| Crystal | Symmetry | Case | Functional | Volume [A^3/atom] | experiment |
|---|---|---|---|---|---|
| tetragonal Ba-Ru-Zn-Ga compound BaRuZnGa2 | P4/mmm | - | r2SCAN | 22.9 | - |
| ZrTeSe2 | Pm | - | r²SCAN+rVV10 | 26.0 | - |
| trigonal Sn3Ge3Se5Te | P3m1 | - | SCAN+rVV10 | 25.7 | - |
| Y3Ir2Si2 | Cmcm | - | r2SCAN | 20.0 | - |
| tetragonal SiSe2 | I-4 | - | r2SCAN | 45.3 | SiSe2 (Ibam): volume 28.25 Å³/atom (diffraction) |
| monoclinic YSF | C2/m | - | r2SCAN | 19.4 | YSF (P63/mmc): volume 19.75 Å³/atom (diffraction) |
| CsBeAs | P-6m2 | - | MS2 | 26.2 | - |
| orthorhombic Al2TiBr8 (aluminum titanium bromide) | Pnnm | - | r²SCAN+U+rVV10 | 30.6 | - |
| monoclinic La4CSe3 | P2/c | - | r²SCAN+rVV10 | 26.5 | - |
| YAuGe | P63mc | - | r2SCAN | 20.9 | volume 20.52 Å³/atom (diffraction) |
| triclinic C4H10O | P1 | at 3 gigapascals | HSE06+D3(BJ) | 6.4 | C4H10O (P1) at ambient pressure: volume 7.99 Å³/atom (110 K, diffraction) |
| trigonal ordered Cs1.5K0.5Mo0.5W0.5O4 | P3m1 | - | PET-OMat-S (machine-learned potential) | 23.3 | - |
| MgZnSi2O6 | I222 | - | r2SCAN | 14.0 | - |
| Sr2Au2AsP | P-6m2 | - | r2SCAN | 24.0 | - |
| trigonal TlBaNpCl6 (thallium barium neptunium chloride) | P-31c | - | r²SCAN+U | 36.3 | - |
| Ag3CrI2F6 | C2/m | - | r²SCAN+U | 18.8 | - |